Cs2TiClBr5 (I4mm) by LDA (remark: doubtful) => directionally averaged hole effective mass (harmonic mean) 1.253 m0
ZrTaNb14 (Cmmm) by r2SCAN => atomic volume 18 A^3/atom
Al1 In3 N3 P1 (P3m1) by PBEsol => lowest Γ-point phonon frequency excluding acoustic modes (imaginary reported as negative) 55.45 cm^-1
Y3RuO7 (C2221) by r2SCAN => one-dimensional rms displacement of Y atoms at 0 K 0.037 angstrom, one-dimensional rms displacement of Ru atoms at 0 K 0.030 angstrom, one-dimensional rms displacement of O atoms at 0 K 0.057 angstrom
SrO2 (C2/c), interstitial H by HSE06 => transition level ε(+1/0) measured from the VBM 1.01 eV, transition level ε(+1/0) measured down from the CBM 4.17 eV, transition level ε(0/-1) measured from the VBM 1.32 eV, transition level ε(0/-1) measured down from the CBM 3.86 eV
tantalum ruthenium germanide Ta2Ru5Ge (Pbam) by r2SCAN => distance between the nearest ruthenium and germanium atoms 2.54 angstrom, distance between the nearest tantalum and ruthenium atoms 2.64 angstrom
Ba-Sr-Ca compound Ba5Sr4Ca4 (Cm) by r2SCAN => fractional change in magnetic moment per fractional change in volume -0.06, modulus of hydrostatic compression 11.0 GPa
CaSn(PO4)2 (C2/m) by r2SCAN => atomic volume 13 A^3/atom
orthoferrite TbFeO3 by r2SCAN+U (remark: 4f moments left out) => fractional change in magnetic moment per fractional change in volume 0.12, modulus of hydrostatic compression 196 GPa [measured: bulk modulus 181 GPa (orthorhombic perovskite, powder, synchrotron XRD in diamond anvil cell)]
chromium manganese arsenide CrMnAs2 (Pmma) by r2SCAN => mean atoms-in-molecules (AIM) basin volume for Cr 11.4 Å³, mean atoms-in-molecules (AIM) basin volume for Mn 11.6 Å³, mean atoms-in-molecules (AIM) basin volume for As 23.2 Å³
sodium indium uranium chloride NaIn2UCl6 (R3) by r2SCAN+U shifted to the HSE06 gap => theoretical blueshift of the absorption onset from the bandgap 0.14 eV, direct absorption edge (α = 10 μm⁻¹) 3.60 eV, optical absorption coefficient for vertical transitions at a wavelength of 589 nm 0.00 per μm, theoretical maximum power conversion efficiency of a 0.5 μm thick solar cell from direct absorption 6.6 %
CoAm2O4 (P-1) by r2SCAN+U => distance between the nearest cobalt and oxygen atoms 1.93 angstrom, distance between the nearest americium and oxygen atoms 2.25 angstrom
strontium palladium bismuth antimonide Sr4PdBi2Sb2 (C2/m) by r2SCAN+rVV10 => atomic volume 33 A^3/atom
Sn2HgBi2 (I4/mmm) by PBEsol => density of states N(E) averaged over approximately E_F ± 0.2 eV 0.334 states/eV per atom
Ba2EuB6O12 (R-3) by r2SCAN => electron effective mass for density of states calculations 0.36 m0, effective density of states in the conduction band at 300 K 5.5e+18 cm⁻³, energy separation to the next conduction band of the same spin 1.41 eV, ΔE from CBM to opposite-spin CBM 0.09 eV, m_dh* 32 m0, 300 K effective density of valence-band states N_V 4.5e+21 cm⁻³
Hf2CrIn (P4/mmm) by r2SCAN+rVV10 => density of states N(E) averaged over approximately E_F ± 0.2 eV 0.611 states/eV per atom, average Fermi velocity 3.401 10⁵ m/s